r2SCAN with HSE06 band edges run on Bi2W2O9 [Pbcn], Sn on Bi's site finished: zero-phonon line energy E_ZPL for capture of a hole by the defect with charge -1 = 2.19 eV, relaxation energy for hole capture in charge state -1 = 1.01 eV, ⟨ħω⟩ (h⁺ capture, initial q = -1) = 53 meV, S (Huang–Rhys, lower bound) for h⁺ capture at q = -1 = 18.9, classical NMP hole-capture barrier (initial charge state -1) = 0.35 eV, PL peak position for radiative hole capture by the -1 charge state = 1.18 eV
r2SCAN+rVV10 run on CoMnY2 [R3m] finished: ωp = 1.22 eV, Fermi-surface rms average of vF = 1.76 ×10⁵ m/s, resistivity–mean free path product (ρλ) = 63.0 ×10⁻¹⁶ Ω m², plasma frequency along the direction where it is lowest = 1.17 eV, plasma frequency along the direction where it is highest = 1.24 eV, product of bulk resistivity and mean free path (ρ0λ) along the optimal axis = 59.1 ×10⁻¹⁶ Ω m²
DFT (LDA) run on CdSb2 [I4122] (remark: doubtful: it includes the strain energy of another functional's geometry) finished: E_f = 0.06 eV per atom
DFT-r2SCAN run on As2CeCo2 [I4/mmm] finished: logarithmic derivative of the magnetic moment with respect to volume = 0.87, bulk modulus = 103 GPa
r2SCAN+U run on GeMnO6Rh [P42nm] finished: B0 = 252 GPa
DFT-r2SCAN run on Al5CuPt6 [Immm] finished: number of 5d electrons per platinum atom in filled states = 9.0, centroid of the occupied Pt 5d PDOS (EF = 0) = -4.58 eV, number of 3d electrons per copper atom in filled states = 9.8, centroid of the occupied Cu 3d PDOS (EF = 0) = -3.04 eV, number of 3p electrons per aluminum atom in filled states = 2.3, centroid of the occupied Al 3p PDOS (EF = 0) = -5.33 eV
r2SCAN shifted to the HSE06 gap run on CaF9Hg2Rb3 [P-3m1] finished: long-wavelength index of refraction = 1.54, ion-clamped dielectric constant = 2.38, refractive index at 589 nm = 1.56, double refraction at long wavelengths = 0.004, birefringence Δn at 589 nm = 0.006, Abbe value = 42
r2SCAN shifted to the HSE06 gap run on half-Heusler AsCoTi [F-43m] finished: absorption coefficient at 589 nm from direct transitions = 0.00 per μm, theoretical maximum power conversion efficiency of a 0.5 μm thick solar cell from direct absorption = 5.2 %
DFT-r2SCAN run on film of crystalline Cu on a-HfO2 (remark: a learned potential made the glass) finished: work function Φ of the detached electrode = 4.941 eV, unrelaxed work of separation = 0.620 J m-2
DFT-r2SCAN run on La2PdCu3Al4 [P-4m2] finished: absorptive part of the interband relative permittivity at 0.5 eV = 77, absorptive part of the interband relative permittivity at 0.75 eV = 45, absorptive part of the interband relative permittivity at 1 eV = 30, absorptive part of the interband relative permittivity at 1.25 eV = 23, absorptive part of the interband relative permittivity at 1.5 eV = 18, absorptive part of the interband relative permittivity at 2 eV = 12
r2SCAN + SOC run on scandium tungstate [Pbcn], p-type carriers (remark: The holes are so heavy that they may hop rather than move in bands, which the calculation assumes) finished: Seebeck coefficient α for a doping density of 1e+18/cm³ at 300 K = 711 μV/K, Seebeck coefficient α for a doping density of 1e+19/cm³ at 300 K = 512 μV/K, Seebeck coefficient α for a doping density of 1e+20/cm³ at 300 K = 316 μV/K, Seebeck coefficient α for a doping density of 1e+21/cm³ at 300 K = 128 μV/K
DFT-r2SCAN run on As2Ti3 [Pnma] finished: ωp = 1.64 eV, Fermi-surface rms average of vF = 1.89 ×10⁵ m/s, resistivity–mean free path product (ρλ) = 38.9 ×10⁻¹⁶ Ω m², plasma frequency along the direction where it is lowest = 1.50 eV, plasma frequency along the direction where it is highest = 1.86 eV, product of bulk resistivity and mean free path (ρ0λ) along the optimal axis = 33.6 ×10⁻¹⁶ Ω m²
DFT-HSE06 run on h-BN [P63/mmc], B on N's site next to N on B's site finished: (+1/0) donor level above the valence band = 0.44 eV, (+1/0) donor level below the conduction band = 5.11 eV, (0/-2) transition level above the valence band = 3.08 eV, (0/-2) transition level below the conduction band = 2.48 eV
r2SCAN+rVV10 run on Ga2IrLiMg3Pt [P-3m1] finished: ρ = 7.49 g/cm3, E_hull (compound itself excluded from the hull) = 24 meV/atom, cohesive energy = 3.92 eV per atom, electronic DOS g(EF) = 0.43 per eV per atom
DFT-r2SCAN run on InRh5Ti4 [P4/mmm] finished: small-sphere absorption in water over the 400–700 nm range = 10 μm²/μm³, small-sphere absorption in water over the 700–1350 nm range = 5.7 μm²/μm³
DFT-r2SCAN run on BaLaNi10 [Pmmm] finished: average partial charge on barium by Bader partitioning = 1.10 e, average partial charge on lanthanum by Bader partitioning = 1.45 e, average partial charge on nickel by Bader partitioning = -0.25 e
DFT-r2SCAN run on Ba3O8Sc2Ti [P4/mmm], no spin finished: E_f = -3.40 eV per atom
PBE0 run on europium diselenide [I4/mcm] finished: unit-cell edge length a = 6.406 angstrom, cell length c = 7.894 angstrom [lab value: a = 6.396, c = 7.859 Å (tetragonal, single crystal, 273 K, single-crystal X-ray diffraction)]
DFT-r2SCAN run on Ni4As3Se5 [R3] finished: principal EFG component Vzz at the As site = 19.5 ×10²¹ V/m², (Vxx − Vyy)/Vzz at the As site = 0.12, As quadrupolar coupling constant CQ (absolute value) = 146 MHz, highest-frequency As NQR line = 73.4 MHz
DFT-r2SCAN run on Cr2Te4V [C2/m] finished: electronic density of states at the Fermi level N(EF) = 0.33 per eV per atom
DFT-r2SCAN run on rock-salt silver bromide finished: dimensionless Fröhlich coupling strength for electrons = 1.52, binding energy of the electron polaron = 24 meV, m*_pol (electron) = 0.29 m0, hole–LO-phonon Fröhlich coupling αh = 2.99, h⁺ polaron binding energy = 49 meV, polaron-renormalised hole mass = 1.4 m0
r2SCAN+U run on Fe4O11Sr4 [Cmmm], at 300 K finished: lattice thermal conductivity (κl) along [100] = 3.3 W m-1 K-1, κL,b = 3.6 W m-1 K-1, lattice thermal conductivity κl in the c direction = 3.6 W m-1 K-1
DFT-r2SCAN run on MgZn2-type Re2Tm finished: DOS(EF) (with SOC) = 0.68 per eV per atom
r2SCAN shifted to the HSE06 gap run on monoclinic Ba2BiO6Ta finished: optical absorption edge at 1 μm⁻¹ (direct transitions only) = 3.68 eV, computed absorption threshold measured from the band-gap energy = 0.14 eV, optical absorption edge at 10 μm⁻¹ (direct transitions only) = 4.24 eV, absorption coefficient at 589 nm from direct transitions = 0.00 per μm, theoretical maximum power conversion efficiency of a 0.5 μm thick solar cell from direct absorption = 0.6 %
r2SCAN+U run on Cu8InO16Sr7 [I-4m2] finished: max. atomic moment = 0.44 Bohr magnetons, magnetization = 0.00 T, abs(P(EF)) = 0.00 %
DFT-r2SCAN run on zirconium titanate [I41md] finished: E_f = -3.47 eV per atom [lab value: ZrTiO4 (Pbcn): formation enthalpy = -2024.1 kJ/mol (298 K)]
r2SCAN+rVV10 run on Cd2Hg2MgSe5 [I-4m2] finished: valence-band separation Ev1 − Ev2 = 0.00 eV
DFT-r2SCAN run on Sr2IrCuIn4 [Amm2] finished: electronic density of states at the Fermi level N(EF) = 0.45 per eV per atom
r2SCAN+U run on AgCu3O2 [R-3m], temperature: 300 finished: largest eigenvalue of κ_lat (r2SCAN+U, phonon BTE, T = 300 K) = 3.20 W m-1 K-1, r2SCAN+U BTE mean phonon thermal conductivity at 300 K neglecting phonon-isotope scattering = 2.48 W m-1 K-1, relative weight of four-phonon processes in the scattering of heat-conducting phonons at 300 K (r2SCAN+U Boltzmann transport) = 21.4 %, phonon mean free path at 50% cumulative lattice thermal conductivity at 300 K (BTE, r2SCAN+U) = 5.2 nm, κL along a at 300 K (BTE, r2SCAN+U) = 2.10 W m-1 K-1, b-axis κL at 300 K from the phonon BTE with r2SCAN+U = 2.10 W m-1 K-1
r2SCAN shifted to the HSE06 gap run on potassium hexafluorotitanate [P63mc] finished: optical absorption edge at 1 μm⁻¹ (direct transitions only) = 7.23 eV, computed absorption threshold measured from the band-gap energy = 0.02 eV, optical absorption edge at 10 μm⁻¹ (direct transitions only) = 7.51 eV, absorption coefficient at 589 nm from direct transitions = 0.00 per μm, theoretical maximum power conversion efficiency of a 0.5 μm thick solar cell from direct absorption = 0.0 %
DFT-r2SCAN run on GaSnIrS2 [Cm] finished: band center of the strongest IR absorption = 200 cm⁻¹, IR intensity of the most intense mode = 422 km/mol, sum of IR intensities = 1361 km/mol, highest polar LO phonon frequency = 360 cm⁻¹
DFT-r2SCAN run on Co2Hf3Zr2 [C2/m] finished: magnitude of the spin contribution to the cobalt magnetic moment in the presence of SOC = 0.77 Bohr magnetons, net spin magnetisation including spin-orbit coupling = 1.46 μB per formula unit